DFT results

hexagonal GaIrTi (P6̄2m) was studied in PBEsol+SOC, where its electron phonon coupling lambda equals 0.20, its three lowest branches share of lambda equals 23 %, its superconducting temperature equals 0.00 K, its superconducting temperature anisotropic equals 0.00 K, its Sommerfeld coefficient with phonon enhancement equals 2.5 mJ/(K² mol of formula units) and its states of both spins at Fermi level equals 0.29 per eV per atom.
orthorhombic CoW₂B₂ (Immm) was studied in DFT-r2SCAN, where its electron phonon coupling lambda equals 0.34, its three lowest branches share of lambda equals 24 %, its superconducting temperature equals 0.11 K, its superconducting temperature anisotropic equals 0.24 K, its superconducting temperature by McMillan's formula equals 0.13 K and its superconducting temperature by Allen and Dynes formula equals 0.13 K.
Within DFT-PBEsol, Fe15Ir (Pm-3m) is found to have an electron phonon coupling lambda (carriers by spin, minority) of 0.25 and a transport electron phonon coupling (carriers by spin, minority) of 0.27.
orthorhombic tungsten digermanide (WGe₂) (Pnma) was studied in PBEsol+SOC, where its electron phonon coupling lambda equals 0.10, its three lowest branches share of lambda equals 13 %, its superconducting temperature equals 0.00 K, its superconducting temperature anisotropic equals 0.00 K, its Sommerfeld coefficient with phonon enhancement equals 1.1 mJ/(K² mol of formula units) and its states of both spins at Fermi level equals 0.15 per eV per atom.
orthorhombic copper disulfide (CuS₂) (Pnnm) was studied in DFT-r2SCAN, where its electron phonon coupling lambda equals 0.42, its three lowest branches share of lambda equals 23 %, its superconducting temperature equals 0.47 K, its superconducting temperature anisotropic equals 0.58 K, its superconducting temperature by McMillan's formula equals 0.53 K and its superconducting temperature by Allen and Dynes formula equals 0.54 K. Experimentally, CuS2 (Pa-3) has an electron–phonon coupling constant of 0.47 (by McMillan's formula, from Tc and the Debye temperature). Experimentally, CuS2 (pyrite, Pa-3) has a superconducting temperature of 1.51 K.
Within PBEsol+SOC, Mg4Ir2GeSi (P-6m2) is found to have an electron phonon coupling lambda of 0.26, a three lowest branches share of lambda of 32 %, a superconducting temperature of 0.00 K, a superconducting temperature anisotropic of 0.00 K, a Sommerfeld coefficient with phonon enhancement of 6.2 mJ/(K² mol of formula units) and a states of both spins at Fermi level of 0.26 per eV per atom.
Within DFT-r2SCAN, tetragonal Al₄Sr (I4/mmm) is found to have an electron phonon coupling lambda of 0.35, a three lowest branches share of lambda of 36 %, a superconducting temperature of 0.00 K, a superconducting temperature anisotropic of 0.11 K, a Sommerfeld coefficient with phonon enhancement of 3.8 mJ/(K² mol of formula units) and a states of both spins at Fermi level of 0.24 per eV per atom.
tetragonal Rh₂CaGe₂ (I4/mmm) was studied in DFT-r2SCAN, where its electron phonon coupling lambda equals 0.21, its three lowest branches share of lambda equals 36 %, its superconducting temperature equals 0.00 K, its superconducting temperature anisotropic equals 0.00 K, its Sommerfeld coefficient with phonon enhancement equals 3.8 mJ/(K² mol of formula units) and its states of both spins at Fermi level equals 0.27 per eV per atom.
HfAsS (Immm) was studied in PBEsol+SOC, where its electron phonon coupling lambda equals 0.17, its three lowest branches share of lambda equals 20 %, its superconducting temperature equals 0.00 K, its superconducting temperature anisotropic equals 0.00 K, its Sommerfeld coefficient with phonon enhancement equals 0.99 mJ/(K² mol of formula units) and its states of both spins at Fermi level equals 0.12 per eV per atom.
hexagonal InAuPr (P6̄2m) was studied in DFT-r2SCAN, where its electron phonon coupling lambda equals 0.36, its three lowest branches share of lambda equals 32 %, its superconducting temperature without 4f moments equals 0.00 K, its superconducting temperature anisotropic without 4f moments equals 0.13 K, its Sommerfeld coefficient with phonon enhancement equals 4.7 mJ/(K² mol of formula units) and its states of both spins at Fermi level equals 0.49 per eV per atom.
Within DFT-r2SCAN, D022 Ni₃V is found to have an electron phonon coupling lambda of 0.19, a three lowest branches share of lambda of 26 %, a superconducting temperature of 0.00 K, a superconducting temperature anisotropic of 0.00 K, a Sommerfeld coefficient with phonon enhancement of 6.1 mJ/(K² mol of formula units) and a states of both spins at Fermi level of 0.54 per eV per atom.
orthorhombic Zr₂ScN₃ (Immm) was studied in DFT-r2SCAN, where its electron phonon coupling lambda equals 0.53, its three lowest branches share of lambda equals 20 %, its superconducting temperature equals 3.5 K, its superconducting temperature anisotropic equals 3.9 K, its superconducting temperature by McMillan's formula equals 4.0 K and its superconducting temperature by Allen and Dynes formula equals 4.1 K.
tetragonal Pd₅Ni₄ (I4/mmm) was studied in DFT-PBEsol, where its electron phonon coupling lambda (carriers by spin, minority) equals 0.47 and its transport electron phonon coupling (carriers by spin, minority) equals 0.50.
Within DFT-r2SCAN, hexagonal AgLuSi (P6̄2m) is found to have an electron phonon coupling lambda of 0.13, a three lowest branches share of lambda of 17 %, a superconducting temperature of 0.00 K, a superconducting temperature anisotropic of 0.00 K, a Sommerfeld coefficient with phonon enhancement of 1.0 mJ/(K² mol of formula units) and a states of both spins at Fermi level of 0.13 per eV per atom.
tetragonal PtNi (I4₁/amd) was studied in DFT-PBEsol, where its electron phonon coupling lambda (carriers by spin, minority) equals 0.33 and its transport electron phonon coupling (carriers by spin, minority) equals 0.36.
tetragonal Co₂HfSi₂ (I4/mmm) was studied in DFT-r2SCAN, where its electron phonon coupling lambda equals 0.22, its three lowest branches share of lambda equals 39 %, its superconducting temperature equals 0.00 K, its superconducting temperature anisotropic equals 0.00 K, its Sommerfeld coefficient with phonon enhancement equals 5.7 mJ/(K² mol of formula units) and its states of both spins at Fermi level equals 0.40 per eV per atom.
tetragonal In₂Hg₂Sr (I4/mmm) was studied in DFT-r2SCAN, where its electron phonon coupling lambda equals 0.61, its three lowest branches share of lambda equals 47 %, its superconducting temperature equals 0.96 K, its superconducting temperature anisotropic equals 0.98 K, its superconducting temperature by McMillan's formula equals 1.1 K and its superconducting temperature by Allen and Dynes formula equals 1.2 K.
Within DFT-r2SCAN, LaNi2Al5 (Immm) is found to have an electron phonon coupling lambda of 0.25, a three lowest branches share of lambda of 27 %, a superconducting temperature of 0.00 K, a superconducting temperature anisotropic of 0.00 K, a Sommerfeld coefficient with phonon enhancement of 7.3 mJ/(K² mol of formula units) and a states of both spins at Fermi level of 0.31 per eV per atom.
Within DFT-r2SCAN, SrGaGe (P63/mmc) is found to have an electron phonon coupling lambda of 0.74, a three lowest branches share of lambda of 30 %, a superconducting temperature of 3.5 K, a superconducting temperature anisotropic of 3.7 K, a superconducting temperature by McMillan's formula of 3.7 K and a superconducting temperature by Allen and Dynes formula of 3.9 K. Measurements on SrGaGe (alloy, P6/mmm) find an electron–phonon coupling constant of 0.53 (by McMillan's formula, McMillan formula from Tc and Debye temperature).
hexagonal Zn₅La (P6/mmm) was studied in DFT-r2SCAN, where its electron phonon coupling lambda equals 0.55, its three lowest branches share of lambda equals 43 %, its superconducting temperature equals 1.2 K, its superconducting temperature anisotropic equals 1.4 K, its superconducting temperature by McMillan's formula equals 1.4 K and its superconducting temperature by Allen and Dynes formula equals 1.4 K.
orthorhombic Ni₄Pr₃Ge₄ (Immm) was studied in DFT-r2SCAN, where its electron phonon coupling lambda equals 0.65, its three lowest branches share of lambda equals 22 %, its superconducting temperature without 4f moments equals 2.7 K, its superconducting temperature anisotropic without 4f moments equals 3.2 K, its superconducting temperature by McMillan's formula without 4f moments equals 3.0 K and its superconducting temperature by Allen and Dynes formula without 4f moments equals 3.1 K.
Within DFT-r2SCAN, cubic WV₄Ta (F4̄3m) is found to have an electron phonon coupling lambda of 0.11, a three lowest branches share of lambda of 19 %, a superconducting temperature of 0.00 K, a superconducting temperature anisotropic of 0.00 K, a Sommerfeld coefficient with phonon enhancement of 3.3 mJ/(K² mol of formula units) and a states of both spins at Fermi level of 0.21 per eV per atom.
Within DFT-r2SCAN, C14 Laves phase CsNa2 (P63/mmc) is found to have an electron phonon coupling lambda of 0.23, a three lowest branches share of lambda of 17 %, a superconducting temperature of 0.00 K, a superconducting temperature anisotropic of 0.00 K, a Sommerfeld coefficient with phonon enhancement of 4.8 mJ/(K² mol of formula units) and a states of both spins at Fermi level of 0.56 per eV per atom.
trigonal Ga₆Zr₁₀N (P3̄1m) was studied in DFT-r2SCAN, where its electron phonon coupling lambda equals 0.89, its three lowest branches share of lambda equals 28 %, its superconducting temperature equals 6.6 K, its superconducting temperature anisotropic equals 7.3 K, its superconducting temperature by McMillan's formula equals 7.0 K and its superconducting temperature by Allen and Dynes formula equals 7.4 K.